AuCuAl2Se4 (gold copper aluminum selenide) (space group I-4) (under +3.38% shear between [100] and [001]) was studied in r²SCAN0, where its theoretical minimum direct band gap equals 2.656 eV.

Within DD-r²SCANH, Cu2InBS4 (space group I-4) is found to have a theoretical minimum direct band gap of 2.509 eV.

Within HSE, Ba2SrZr3O9 (space group P3m1) (on the lattice of Ba2SrTi3O9) is found to have a theoretical minimum direct band gap of 5.160 eV.

Within DD-r²SCANH, Sn2LaTaO6 (tin lanthanum tantalum oxide) (space group R-3) is found to have a theoretical minimum direct band gap of 4.208 eV.

Within QSGW, GeSiO4 (space group I41md) (biaxially strained by +3% in the (001) plane, cell otherwise fixed) is found to have a theoretical minimum direct band gap of 6.453 eV.

In experiments on SiO2 (P42/mnm), the optical gap is 8.75 eV (single crystal, 290 K, optical absorption threshold). SiO2 (silica) (space group C2/m) was studied in HSE, where its theoretical minimum direct band gap equals 7.864 eV.

SrGe2Te3 (space group Immm) was studied in HSE, where its theoretical minimum direct band gap equals 1.261 eV.

Sr8SnPbO12 (space group R-3) (+2% uniaxial strain along [11-20]) was studied in HSE, where its theoretical minimum direct band gap equals 3.870 eV and its median optical excitation energy equals 9.877 eV.

BaCaAgBi (space group F-43m) was studied in LC-ωPBE, where its theoretical minimum direct band gap equals 3.219 eV.

Within r²SCAN-L, Cs4HClBr2 (space group P2/m) is found to have a theoretical minimum direct band gap of 3.667 eV.

RbHgF2Br(110) surface (space group P21/m) (3.9 Å slab) was studied in HISS, where its theoretical minimum direct band gap equals 5.153 eV.

In experiments on YN (Fm-3m), the smallest direct gap is 1.45 eV (powder, optical absorption edge). rock salt yttrium nitride (space group Fm-3m) was studied in evGW0@r²SCAN, where its theoretical minimum direct band gap equals 1.361 eV.

BaLi4Sb2 (barium lithium antimonide) (space group R-3m) was studied in HSE, where its theoretical minimum direct band gap equals 1.679 eV.

Within r²SCANh, PtTl2F6 (platinum thallium fluoride) (space group P-3m1) (-3% [1-100] uniaxial strain) is found to have a theoretical minimum direct band gap of 3.546 eV and a median optical excitation energy of 8.183 eV.

Y4Se3SCl4 (space group Fmm2) (under +2.25% shear between [100] and [001]) was studied in DSH, where its theoretical minimum direct band gap equals 4.271 eV.

Within r²SCAN0, SnGeO4 (space group I-4m2) (+2% biaxial strain in the (001) plane, other dimensions held) is found to have a theoretical minimum direct band gap of 4.538 eV.